At the r2SCAN + SOC level, monoclinic Au2P3 (C2/m, #12) (remark: The undoped crystal's own electrons and holes change the coefficient by 10 μV/K or more up to 10²⁰ per cm³ at 300 K, up to 10²⁰ at 600 K and up to 10²⁰ at 900 K, and the second set's often at heavier doping and lower temperature too. Those values hang on the overlap, and on giving electrons and holes the same relaxation time. r2SCAN can close a real gap. HSE06 gives these bands no gap) shows an undoped electrical conductivity over relaxation time at 300 K of 12 ×10¹⁸ per Ω m s, an undoped electrical conductivity over relaxation time at 600 K of 14 ×10¹⁸ per Ω m s and an undoped electrical conductivity over relaxation time at 900 K of 16 ×10¹⁸ per Ω m s.
At the r2SCAN + SOC level, n-type carriers in monoclinic Cs3BP2 (C2/c, #15) shows a maximum S²σ/τ at 300 K of 10 ×10¹⁰ W/(m K² s), a maximum S²σ/τ at 600 K of 25 ×10¹⁰ W/(m K² s) and a maximum S²σ/τ at 900 K of 34 ×10¹⁰ W/(m K² s).
According to r2SCAN meta-GGA, hexagonal CaAg2Ga3 (P6/mmm, #191) has an Im ε_inter at ħω = 0.5 eV of 34, an Im ε_inter at ħω = 0.75 eV of 25, an Im ε_inter at ħω = 1 eV of 59, an Im ε_inter at ħω = 1.25 eV of 38, an Im ε_inter at ħω = 1.5 eV of 20 and an Im ε_inter at ħω = 2 eV of 10.
According to r2SCAN+rVV10, tetragonal CuBe2GaTe4 (I-42m, #121) has a √⟨u²⟩ per Cartesian component for Cu at 0 K of 0.049 Å, a √⟨u²⟩ per Cartesian component for Be at 0 K of 0.072 Å, a √⟨u²⟩ per Cartesian component for Ga at 0 K of 0.043 Å and a √⟨u²⟩ per Cartesian component for Te at 0 K of 0.037 Å.
At the r2SCAN meta-GGA level, cubic copper vanadium selenide (P-43m, #215) shows a total magnetic moment per atom of 0.0 μB per atom.
At the HSE06 hybrid DFT level, Si2Ge3 (R3m) (at 6 GPa) shows a cell parameter a of 3.860 Å, a c-axis lattice parameter of 47.19 Å, a theoretical density of 4.483 g/cm^3, an avg. NN distance rNN of 2.349 Å, a min. Ge–1NN distance of 2.353 Å and a first-shell Ge bond distance (max.) of 2.405 Å.
According to r2SCAN+rVV10, P4/nmm BiOCl(001) on P63/mmc WS2(0001) has a work of separation W_sep of 0.268 J/m2, a shortest film–substrate distance of 3.42 Å and a dipole potential step across the interface of -0.0847 eV.
At the r2SCAN meta-GGA level, monoclinic Co3Ir2 (C2/m, #12) shows a total magnetic moment per atom of 1.4 μB per atom.
At the r2SCAN meta-GGA level, cubic Fe4Ir8In3Ga (Pm-3m, #221) (on the lattice of Fe4Co8In3Ga) shows an average DOS within approximately ±0.4 eV of the Fermi level of 0.529 states/eV per atom, a spin polarization around the Fermi energy of -63.41 % and a maximum atom-resolved spin moment of 3.290 Bohr magnetons.
According to the Boltzmann equation for a metal (on r2SCAN's electron-phonon coupling, with PBEsol's spin-orbit correction), tetragonal NbSiTe (P4/nmm, #129) (spin-orbit: if heavy) has a ρph(300 K) from r2SCAN with any SOC correction of 28.50 μΩ cm, a lowest principal value of ρe-ph at 300 K from r2SCAN with any correction for spin-orbit interaction of 20.13 μΩ cm, a ρ_max/ρ_min over directions (r2SCAN, SOC-corrected where applicable) of 8.43, a r2SCAN electron mean free path at 300 K, including any spin-orbit correction of 7.5 nm, a r2SCAN Drude scattering time τ of electrons at 300 K, including any SOC correction of 14.6 fs and a line resistivity at 8 nm linewidth and 300 K (square cross-section, r2SCAN with any spin-orbit coupling correction) of 36.7 μΩ cm.
According to r2SCAN+rVV10, monoclinic C8H13NO3S (P21, #4) has a Pugh's ratio B/G of 1.69, a speed of sound (longitudinal) of 3.96 km s⁻¹, a shear wave velocity of 2.28 km s⁻¹, a mean sound speed of 2.53 km s⁻¹, a T_Debye of 373 K and a minimum phonon thermal conductivity of 1.2 W/m-K.
At the r2SCAN+rVV10 level, monoclinic Cu3Au6Ge3SiP5 (Pc, #7) (no spin) shows a theoretical density of 8.92 g/cm^3, a crystal binding energy relative to isolated atoms of 3.94 eV per atom and a DOS(EF) of 0.128 per eV per atom.
According to r2SCAN meta-GGA, AgPS (Pnma) has a K0 of 61 GPa.
According to DFT (PBEsol), tetragonal ZrSe (P4/nmm, #129) has a K0 of 96 GPa.
According to DFT (PBEsol), SrHg2In2 (I4/mmm) has an average DOS within approximately ±0.2 eV of the Fermi level of 0.367 states/eV per atom.
According to r2SCAN meta-GGA, X1 phase YSO has a high-frequency dielectric constant ε∞ of 3.51, a lattice contribution to the static dielectric constant of 9.58, a n of 1.87, a birefringence of 0.030, a reflectivity below the band gap of 0.092 and an αel of 10.9 Å³ per formula unit. Experimentally, Y2SiO5 (C2/c) has an electronic permittivity of 3.11 (least principal value, infrared generalized ellipsometry) and a refractive index of 1.785 (single crystal, at 633 nm, printed as n_xy).